DFT results

Q: What does r2SCAN+U give for AgNiF$_{6}$ (P2$_{1}$/c)?
A: The Ni–F nearest-neighbor distance is 1.83 Å and the Ag–F nearest-neighbor distance is 2.05 Å.

Task: estimate the r2SCAN meta-GGA result for hexagonal PuH$_{3}$ (P6$_{3}$/mmc).
Answer: elastic tensor component C$_{11}$ 189 GPa, elastic tensor component C$_{12}$ 51.0 GPa, elastic tensor component C$_{13}$ 8.6 GPa, elastic tensor component C$_{33}$ 174 GPa and elastic tensor component C$_{44}$ 34.7 GPa

Task: estimate the r2SCAN+rVV10 result for orthorhombic Fe$_{3}$C(010) on a fcc Cu(111) substrate.
Answer: work of separation per unit area 3.78 J m⁻², shortest film–substrate distance 2.41 Å and contact potential difference (CPD) -0.676 eV

Q: What does r2SCAN+U give for MgMnFeO$_{4}$ (P4$_{1}$22)?
A: The abs(C$_{Q}$) for Mn is 30.5 MHz, the highest pure quadrupole resonance frequency of manganese is 9.12 MHz, the electric field gradient V$_{zz}$ at Fe is -0.45 ×10²¹ V/m² and the EFG asymmetry parameter η at the Fe site is 0.44.

Task: estimate the r2SCAN+U result for MnIn$_{2}$GeO$_{6}$ (R3).
Answer: calculated lowest direct bandgap 1.13 eV

Q: What does r2SCAN+U+rVV10 give for Na3In3VCl8 (R-3m)?
A: The effective mass of holes in the a–b plane is 7.0 m₀ and the hole effective mass along the c axis is 2.5 m₀.

Task: estimate the r2SCANh result for LiCuO (I4/mmm).
Answer: formation enthalpy -1.33 eV atom⁻¹
Experimentally, it has a formation enthalpy of -391.9 kJ/mol (powder, 298 K, oxide melt drop solution calorimetry).

Q: What does r2SCAN+rVV10 shifted to the HSE06 gap give for CaYAgTe$_{2}$Se (Cmcm)?
A: The calculated absorption onset energy minus bandgap is 0.51 eV, the lowest photon energy with direct absorption coefficient α$_{dir}$ ≥ 10 μm⁻¹ is 2.77 eV, the optical absorption coefficient for vertical transitions at a wavelength of 589 nm is 2.6 per μm and the ideal solar cell efficiency for a 0.5 μm thick absorber with direct absorption only is 16.5 %.

Task: estimate the r2SCAN meta-GGA result for Zr2Ni2AlSb (I-42d).
Answer: one-dimensional r.m.s. amplitude of vibration of zirconium atoms at 298 K 0.063 Å, one-dimensional r.m.s. amplitude of vibration of nickel atoms at 298 K 0.067 Å, one-dimensional r.m.s. amplitude of vibration of aluminum atoms at 298 K 0.073 Å and one-dimensional r.m.s. amplitude of vibration of antimony atoms at 298 K 0.063 Å

Task: estimate the r2SCAN+rVV10 result for C4H7KO6 (Cc).
Answer: pressure coefficient of the band gap dE_g/dP 10.2 meV/GPa, calculated band gap volume deformation potential -0.26 eV, calculated a$_{V}$ (lowest direct gap) -0.33 eV and K 25.8 GPa

Q: What does HSEsol give for PtAu (Cmmm)?
A: The calculated electronic band gap is 0.00 eV.
Measurements on Au0.5Pt0.5 (alloy) find a band gap of 0 eV (metallic, no gap).

Task: estimate the r2SCAN meta-GGA result for BaGa$_{2}$(P$_{2}$O$_{7}$)$_{2}$ (P$\bar{1}$).
Answer: volume 13.1 Å³/atom

Q: What does r2SCAN meta-GGA give for TaNb2Ru (F-43m)?
A: The CIE L* is 83, the a* is 3, the yellowness (b*) is 1 and the chroma in the CIE L*a*b* colour space is 3.

Task: estimate the HSE06 hybrid DFT result for La3Zn2Sn2 (Immm).
Answer: formation enthalpy -0.73 eV atom⁻¹

Task: estimate the HSE06 + spin-orbit coupling result for CdS0.6875Te0.3125/InAs on GaSb(110).
Answer: hole barrier from the first layer into the second layer -0.571 eV, calculated energy gap of the first layer 1.258 eV and calculated energy gap of the second layer 0.253 eV

Q: What does r2SCAN+rVV10 give for LiF(001) (rock salt structure) covered by Al$_{3}$Sc(111)?
A: The metal–substrate distance is 2.41 Å.

Task: estimate the r2SCAN meta-GGA result for ScNiPtSn (F$\bar{4}$3m).
Answer: ε″ (interband, 3 eV) 11 and ε″ (interband, 5 eV) 11

Task: estimate the HSE06 hybrid DFT result for a vacancy on the Se sublattice in BaB$_{2}$Se$_{4}$ (Cccm) (8k position, fractional coordinates 0.25, 0.25, 0.14) (remark: further charges may be stable).
Answer: ε(0/2+) − E$_{v}$ 1.13 eV and E$_{c}$ − ε(0/2+) 1.41 eV

Task: estimate the HSE06 hybrid DFT result for a Ni-for-Al substitution in La$_{3}$BeAlS$_{7}$ (P6$_{3}$).
Answer: ε(3-/2-) − E$_{v}$ 2.64 eV and E$_{c}$ − ε(3-/2-) 0.37 eV

Q: What does r2SCAN meta-GGA give for NbFeAl$_{2}$ (P4/mmm)?
A: The CIE L* is 75, the a* is 4, the yellowness (b*) is -1 and the chroma in the CIE L*a*b* colour space is 4.

Task: estimate the r2SCAN meta-GGA result for Cs$_{2}$AgBr (R3m) (remark: without LO-TO splitting).
Answer: highest optical phonon frequency at Γ 78 cm-1

Q: What does r2SCAN+U give for LaCrGeO5 (Pbam)?
A: The average net Bader charge per La atom is 2.21 e, the average net Bader charge per Cr atom is 1.87 e, the average net Bader charge per Ge atom is 2.48 e and the average net Bader charge per O atom is -1.31 e.

Q: What does r2SCAN meta-GGA give for Ta$_{2}$FeRu$_{5}$B$_{2}$ (P4/mbm)?
A: The Fe-projected spin moment magnitude from a calculation with spin-orbit coupling is 3.23 μ_B.

Q: What does r2SCAN+rVV10 give for the (001) surface of AgCd2InS4 (Cm) (ending in Cd over S and, on the other side, ending in Ag over S)?
A: The mean surface energy γ is 0.53 J m⁻² and the directionally averaged mean tensile surface stress f is -0.3 N/m.

Q: What does r2SCAN+U give for CsMn(CO3)2 (P-1)?
A: The average net Bader charge per Cs atom is 0.91 e, the average net Bader charge per Mn atom is 1.93 e, the average net Bader charge per C atom is 2.37 e and the average net Bader charge per O atom is -1.26 e.

Q: What does r2SCAN, of the electrons alone, at long wavelengths give for Mg$_{2}$GaAlO$_{5}$ (Ima2)?
A: The birefringence magnitude is 0.040 and the refractive index n is 1.802.

Task: estimate the r2SCAN with HSE06 band edges result for InPS$_{4}$ (I$\bar{4}$).
Answer: p-type pinning energy E$_{pin}$(p) − E$_{VBM}$ 0.39 eV

Task: estimate the r2SCAN meta-GGA result for rutile GeO2 (P42/mnm).
Answer: α$_{a}$ (300 K) 6.9 10⁻⁶/K, b-axis CTE at 300 K 6.9 10⁻⁶/K and α$_{c}$(300 K) 2.2 10⁻⁶/K
In experiments on it, the linear thermal expansion coefficient is 7.01 10⁻⁶/K (tetragonal, in the basal plane, 300 K) and the linear thermal expansion coefficient is 1.7 10⁻⁶/K (rutile, along c, 298 K).

Q: What does HSE06 hybrid DFT give for Mn4BC (I422)?
A: The wavenumber of the lowest-lying optical phonon at the Brillouin zone centre (negative if imaginary) is -141.6 cm-1.

Q: What does DFT-LDA give for TiSi$_{3}$C$_{4}$ (P$\bar{4}$m2)?
A: The calculated electronic band gap is 1.00 eV.

Q: What does HSE06 hybrid DFT give for Sr on In's site in Sr2In2O5 (C2/m) (remark: further charges may be stable)?
A: The ε(-/0) − E$_{v}$ is 0.87 eV and the E$_{c}$ − ε(-/0) is 2.16 eV.

Task: estimate the rVV10 result for Li7NbO6 (R3) (remark: doubtful: it includes the strain energy of another functional's geometry).
Answer: formation enthalpy -2.35 eV atom⁻¹